Compound; Symmetry; Case; Functional; Remark; Result; experiment
RbBa3O2; Cmcm; -; DFT-r2SCAN; -; formation energy -1.80 eV/atom; -
IrB3; P63/mmc; -; DFT-r2SCAN; -; "elastic constant (C11) 387 GPa; elastic constant (C12) 198 GPa; elastic constant (C13) 237 GPa; elastic constant (C33) 680 GPa; elastic constant (C44) 180 GPa"; -
Ba2ZrTaS6; P21/c; -; HSE06+SOC; -; "undoped Seebeck coefficient (third, 300 K) -9 μV/K; undoped Seebeck coefficient (third, 600 K) -19 μV/K; undoped Seebeck coefficient (third, 900 K) -28 μV/K"; -
Ti4Au5C3; P63/mmc; (0001) surface; DFT-r2SCAN; -; surface energy 0.93 J/m2; -
In3AlGa2As3Sb3; P31m; -; DFT-HSE06; -; calculated smallest direct gap 0.471 eV; -
CdCr2S4 thiospinel; -; -; rev-vdW-DF2; -; spin moment of Cr 2.71 μB; ordered moment 3 μB (normal cubic spinel, single crystal, for Cr, 2 K, SQUID magnetometry)
Eu4O4SeS; C2/m; -; SevenNet-l3i5 (machine-learned potential); -; formation energy -2.44 eV/atom; -
I-4 Zr3Te(110) on F-43m AlAs(110); -; -; r2SCAN+rVV10; this method failed a lab check: work of separation; work of separation 3.06 J/m²; -